Simulation summary

1. BaUTiO6 in #14: HSE theoretical E_gap 3.87 eV
2. Sc2Ga5RhO12 in #2: HSE theoretical E_gap 3.68 eV
3. SrO2 in #139: GW (G0W0@r2SCAN) theoretical E_gap 5.92 eV
4. Na2TeCl6 in #148: HSE theoretical E_gap 3.86 eV
5. Ba2GeAsP in #11: HSE theoretical E_gap 0.00 eV
6. ordered Li3Sb0.5As0.5 in #129, 2:2 superlattice: GGA-PBEsol theoretical E_gap 0.89 eV
7. C2H6ClN5 in #19: HSE theoretical E_gap 5.75 eV
8. Zn2Ge3O8, (100)-oriented slab, thickness ≈ 10 Å, indices referred to the ordered cell, Mg substituted for the outermost Zn: HSE theoretical E_gap 4.53 eV
9. In2Ga4TeS3Se2 in #8, under +4.5% shear between [010] and [001]: HSE06+D3 theoretical E_gap 1.97 eV
10. SnAs2Se2Te2 in I-4m2: GGA-PBEsol theoretical E_gap 0.00 eV
11. Nb4N2SnS in #187: HSE theoretical E_gap 0.00 eV
12. SnTiO3 in #11, under biaxial strain of +1.2% in the (010) plane: DSH theoretical E_gap 3.78 eV [experimental value: unstrained SnTiO3 (R-3): band gap = 1.82 eV (powder, diffuse reflectance)]